1. MgMnO3 (No. 63): PBEsol (remark: not the ground state) largest on-site spin moment 2.515 μ_B, magnetocrystalline anisotropy energy E_MCA (positive favors an easy axis) -0.004 meV per atom, magnetocrystalline anisotropy energy density (positive for an easy axis) -0.053 MJ/m³, local orbital moment on the most magnetic species -0.025 μ_B; vs experiment: MgMnO3 (R-3): ordered moment 2.527 μB (for Mn, 3 K, powder neutron diffraction)
2. Ba2MnO6Zr (No. 225): PBEsol+SOC (remark: not the ground state) largest on-site spin moment 2.658 μ_B, largest orbital moment magnitude on any atom 0.023 μ_B
3. NiC4N2H8O4 (No. 12), freestanding sheet, 1L nanosheet: r2SCAN+rVV10 largest on-site spin moment 1.672 μ_B